When As₂InK₂Na in Ibam is calculated with r2SCAN+rVV10, the mass density is 3.53 g cm⁻³, the formation energy with respect to competing phases is 8 meV/atom and the cohesive energy Ec is 2.61 eV atom⁻¹. In experiments on As2InK2Na (orthorhombic), the density is 3.461 g/cm³ (calculated from X-ray cell).

We ran an independent-particle absorption spectrum (r2SCAN, shifted to G0W0's gap) on wurtzite ZnO in P63mc (gap: G0W0, wavelength: 589, thickness: 500) and found that its calculated absorption onset relative to the band gap is 0.01 eV and its birefringence Δn at 589 nm is 0.008. Experimentally, ZnO (P63mc) has a size of the birefringence of 0.016 (zincite, at 589 nm, uniaxial positive).

We ran HSE06 on AuBrH₃N in P2₁/m and found that its calculated min. direct gap is 3.33 eV.

We ran BLYP on phosphorus at the sulfur position (site 1 of 2) in Cd₃SSe₂ in Cm (1 in every 6 substituted) (remark: doubtful: it includes the strain energy of another functional's geometry) and found that its substitutional energy is 2.20 eV.

When a (110) film of NiAl (about 14 Å thick) is calculated with PBE, the work function φ is 4.75 eV.

We ran PBE on cubic perovskite strontium titanium trioxide (P = 12 GPa) (remark: doubtful) and found that its static relative permittivity is 243.0. As measured, SrTiO3 (cubic, Pm-3m) at ambient pressure has a static permittivity of 300.

We ran HSE06 on Na₃O₅Re in P3₁21 and found that its calculated min. direct gap is 4.11 eV, its calculated band gap including spin-orbit coupling is 4.05 eV, its mass density is 4.61 g cm⁻³ and its formation energy with respect to competing phases is -20 meV/atom.

When a sheet of InS in C2/m (3 layers) is calculated with PET-OMat-S+D3(BJ) (machine-learned potential), the cleaving energy is 0.60 J/m^2.

When L10 PdZn is calculated with PBEsol, the phonon-limited electrical resistivity at 300 K in the lowest-resistivity direction is 2.54 μΩ-cm, the resistivity anisotropy ρ_max/ρ_min is 1.87, the phonon-limited electrical resistivity at 77 K from the Ziman formula is 0.67 μΩ-cm, the temperature coefficient of resistivity (TCR) due to electron-phonon scattering at 300 K is 0.35 % per K, the Drude scattering time τ at 300 K is 24.9 fs and the DFT-PBEsol intraband plasma frequency is 7.30 eV.

When beryllium (Be) in P6₃/mmc ((101̄0)-plane biaxial strain: +1.5%) is calculated with r2SCAN, the mean atomic volume is 8.1 A^3/atom. Experiment gives unstrained Be (P63/mmc) a volume of 8.11 Å³/atom (diffraction).

When Cs4Ta3SbF24 in R-3 is calculated with r2SCAN, the formation enthalpy is -3.33 eV atom⁻¹.

We ran PET-OMAD, anharmonic (SCPH), on a structure that the potential relaxed and DFT didn't on HgS₄Y₂ in Fd3̄m (temperature: 300) and found that its lowest static mode wavenumber in the superlattice at 300 K from SCPH using a machine-learned force field is 33 cm-1, its lowest static phonon frequency among unit-cell-doubling modes at 300 K from SCPH using a machine-learning interatomic potential is 33 cm-1, its static-limit frequency of the softest q = 0 optical phonon (if polar) at 300 K from SCPH with a machine-learned force field is 53 cm-1, its vibrational free energy at 300 K from SCPH with a machine-learned potential is -23.0 meV/atom and its minimum T with no imaginary phonon modes (SCPH + MLIP) is 0.0 K.

When B1 lead monosulfide is calculated with PBEsol, the mean atomic volume is 25.7 A^3/atom. Experiment gives it a volume of 26.15 Å³/atom (diffraction).

We ran rev-vdW-DF2 on Cu₆GeTe₂ in R3̄m and found that its mean atomic volume is 17.0 A^3/atom.

When F₁₅Sc₂V₃ in P2/m is calculated with r2SCAN+U, the mean atomic volume is 15.8 A^3/atom.

We ran PET-OMat, quasi-harmonic to first order, on a structure that the potential relaxed and DFT didn't on C₅Ta₄Tb in R3̄m and found that its axial thermal expansivity (1/c)(dc/dT) at 300 K from an ML potential is 9.4 ×10⁻⁶ K⁻¹.